First-principles data

| Crystal | Symmetry | Case | Method | Theoretical band gap [eV] | experiment |
|---|---|---|---|---|---|
| Xe | Im-3m | at 3 GPa | r²SCAN | 7.14 | Xe (Fm-3m) at ambient pressure: band gap = 9.28 eV (experimental value quoted from Haensel et al.) |